PET-MAD-S 1.6 (machine-learned potential) run on Sc2AlN3 (I4/mmm) finished: lowest Γ-point phonon frequency excluding acoustic modes (imaginary reported as negative) = 85.35 1/cm
GAM run on cubic magnesium peroxide, ε_biax = -4.5% in the (001) plane, all other strains zero finished: lowest Γ-point phonon frequency excluding acoustic modes (imaginary reported as negative) = 219.1 1/cm
HSE03 run on Sc3Pd2Ni (P4/mmm) finished: lowest Γ-point phonon frequency excluding acoustic modes (imaginary reported as negative) = 75.39 1/cm
PBEsol run on PbSnSeS (Pmm2), biaxial ε∥ = +1%, (100) plane finished: lowest Γ-point phonon frequency excluding acoustic modes (imaginary reported as negative) = -97.65 1/cm
vdW-DF-cx run on AcAgOS (P4/nmm) finished: lowest Γ-point phonon frequency excluding acoustic modes (imaginary reported as negative) = 43.30 1/cm
SevenNet-0 (machine-learned potential) run on Pt3Ni2Au (P4/mmm) finished: lowest Γ-point phonon frequency excluding acoustic modes (imaginary reported as negative) = 31.10 1/cm
HSEsol run on RuIr2Cu (P4/mmm) finished: lowest Γ-point phonon frequency excluding acoustic modes (imaginary reported as negative) = 120.5 1/cm
HSE06 run on CsRbCd2P2 (P4mm), +0.8% biaxial strain in the (001) plane finished: lowest Γ-point phonon frequency excluding acoustic modes (imaginary reported as negative) = 59.44 1/cm
PBEsol run on TaW6Ru (P4/mmm) finished: lowest Γ-point phonon frequency excluding acoustic modes (imaginary reported as negative) = 101.1 1/cm
HSE06 run on NbMoN (P4/nmm), biaxial ε∥ = +1%, (001) plane finished: lowest Γ-point phonon frequency excluding acoustic modes (imaginary reported as negative) = 142.0 1/cm
r²SCAN run on Ti2Bi5S12 (C2/m) finished: lowest Γ-point phonon frequency excluding acoustic modes (imaginary reported as negative) = 27.09 1/cm
SevenNet-l3i5+D3(BJ) (machine-learned potential) run on tellurobismuthite (bismuth telluride), ε = +3% along [11-20], all other strain components zero finished: lowest Γ-point phonon frequency excluding acoustic modes (imaginary reported as negative) = 34.77 1/cm
PET-OMAD-S (machine-learned potential) run on InGa5Al2Sb8 (R3m) finished: lowest Γ-point phonon frequency excluding acoustic modes (imaginary reported as negative) = 21.41 1/cm, Tr(κL)/3 at 300 K = 11.18 W/(m K), phonon thermal conductivity perpendicular to the c-axis at 300 K = 12.91 W/(m K), c-axis phonon thermal conductivity κph at T = 300 K = 7.725 W/(m K), average lattice thermal conductivity of the isotopically pure crystal at 300 K = 11.32 W/(m K)
PBEsol run on cubic boron nitride, ε_[001] = -2.4%, uniaxial finished: lowest Γ-point phonon frequency excluding acoustic modes (imaginary reported as negative) = 1063 1/cm, Tr(κL)/3 at 300 K = 961.6 W/(m K), phonon thermal conductivity perpendicular to the c-axis at 300 K = 970.9 W/(m K), c-axis phonon thermal conductivity κph at T = 300 K = 942.9 W/(m K), average lattice thermal conductivity of the isotopically pure crystal at 300 K = 1996 W/(m K); vs experimental value: unstrained BN (cubic, F-43m): thermal conductivity = 760 W/(m K) (300 K), thermal conductivity = 6 W/(cm K) (300 K)
PBEsol run on SrSnS2 (Pm) finished: lowest Γ-point phonon frequency excluding acoustic modes (imaginary reported as negative) = 64.76 1/cm
PET-OMat-S (machine-learned potential) run on LaInSe2 (Pmn21) finished: lowest Γ-point phonon frequency excluding acoustic modes (imaginary reported as negative) = 40.57 1/cm
r²SCAN run on rhombohedral lanthanum aluminate, ε_[1-100] = -1.2%, uniaxial finished: lowest Γ-point phonon frequency excluding acoustic modes (imaginary reported as negative) = 49.63 1/cm, Tr(κL)/3 at 300 K = 11.37 W/(m K), average lattice thermal conductivity of the isotopically pure crystal at 300 K = 11.38 W/(m K); vs experimental value: unstrained LaAlO3 (R-3c): thermal conductivity = 11.5 W/(m K) (295 K, dc heated bar)
r2SCAN+D3(BJ) run on acetonitrile (P21/c), under an applied pressure of 6 GPa finished: lowest Γ-point phonon frequency excluding acoustic modes (imaginary reported as negative) = 100.2 1/cm
r²SCAN run on Ba2ZrNbO6 (Fm-3m) (remark: doubtful: two programs disagree under PBEsol) finished: lowest Γ-point phonon frequency excluding acoustic modes (imaginary reported as negative) = 110.2 1/cm
PBEsol run on HfZr3V4N4 (I4mm) finished: lowest Γ-point phonon frequency excluding acoustic modes (imaginary reported as negative) = 149.7 1/cm
r²SCAN run on InGaPSb (Pmn21) (remark: metallic, and in good metals electrons carry most of the heat; the lattice part leaves out scattering by electrons, so may be too high) finished: lowest Γ-point phonon frequency excluding acoustic modes (imaginary reported as negative) = 35.52 1/cm, Tr(κL)/3 at 300 K = 11.86 W/(m K), average lattice thermal conductivity of the isotopically pure crystal at 300 K = 11.96 W/(m K)
HSE03 run on YGa (Cmcm) finished: lowest Γ-point phonon frequency excluding acoustic modes (imaginary reported as negative) = 96.95 1/cm
PBEsol run on Pt2AuAg3 (P4/mmm), under an applied pressure of 3 GPa finished: lowest Γ-point phonon frequency excluding acoustic modes (imaginary reported as negative) = 50.40 1/cm
HISS run on NaAlSe2 (C2/c), biaxial ε∥ = -0.8%, (001) plane finished: lowest Γ-point phonon frequency excluding acoustic modes (imaginary reported as negative) = 63.55 1/cm
HSE06 run on NiPtBr6 (R-3) (remark: not the ground state) finished: lowest Γ-point phonon frequency excluding acoustic modes (imaginary reported as negative) = 64.10 1/cm
rVV10 run on HfZrSe2Te2 (C2/m), biaxial ε∥ = -2.4%, (100) plane finished: lowest Γ-point phonon frequency excluding acoustic modes (imaginary reported as negative) = 56.29 1/cm
r²SCAN run on Pb2HfZrO6 (P1), under an applied pressure of 1.5 GPa finished: lowest Γ-point phonon frequency excluding acoustic modes (imaginary reported as negative) = 18.33 1/cm
HSE06+D3(BJ) run on Sb3AsO4F4 (P1) finished: lowest Γ-point phonon frequency excluding acoustic modes (imaginary reported as negative) = 65.68 1/cm
MACE-MPA-0 (machine-learned potential) run on LaNiP (I41md) finished: lowest Γ-point phonon frequency excluding acoustic modes (imaginary reported as negative) = 84.14 1/cm
r²SCAN run on Sr3LaFe4C4 (I4mm) finished: lowest Γ-point phonon frequency excluding acoustic modes (imaginary reported as negative) = 65.03 1/cm
r²SCAN run on AgBi2AsS2 (I-4m2), at 1 GPa finished: lowest Γ-point phonon frequency excluding acoustic modes (imaginary reported as negative) = 16.62 1/cm
PET-OMat-S (machine-learned potential) run on Cd2Sn2STe3 (P4mm) finished: lowest Γ-point phonon frequency excluding acoustic modes (imaginary reported as negative) = -72.15 1/cm